| Compound | Symmetry | Case | Method | Result | experiment |
|---|---|---|---|---|---|
| Mn5Si3 | I4/mcm | - | r²SCAN | largest spin moment within a sphere 3.12 μB; best other order less best altermagnet -65 meV per magnetic atom | Mn5Si3 (P63/mcm): ordered moment 2.3 μB (for Mn, the largest of the sites' moments) |
| beta-Si3N4 | - | Si-Mg pair (Si_{N}–Mg_{Si}) | HSE | binding energy (positive if they attract) (Mg_Si(0) + Si_N(+2) + h⁺ → Mg_Si–Si_N(+3)) 9.04 eV; binding energy (positive if they attract) (Mg_Si(0) + Si_N(+1) → Mg_Si–Si_N(+1)) 5.30 eV; binding energy (positive if they attract) (Mg_Si(-1) + Si_N(+1) → Mg_Si–Si_N(0)) 2.81 eV; binding energy (positive if they attract) (Mg_Si(-2) + Si_N(+1) → Mg_Si–Si_N(-1)) 0.59 eV; binding energy (positive if they attract) (Mg_Si(-2) + Si_N(0) → Mg_Si–Si_N(-2)) 0.31 eV; binding energy (positive if they attract) (Mg_Si(-2) + Si_N(-1) → Mg_Si–Si_N(-3)) -1.15 eV | - |
| CaYCr2O8 | No. 22 | - | r2SCAN+U | magnetisation 0.073 T | - |
| NiGeP3 | Cc | - | r²SCAN | absorption of a small sphere in water (400 to 700 nm) 11 μm²/μm³; absorption of a small sphere in water (700 to 1350 nm) 6.9 μm²/μm³ | - |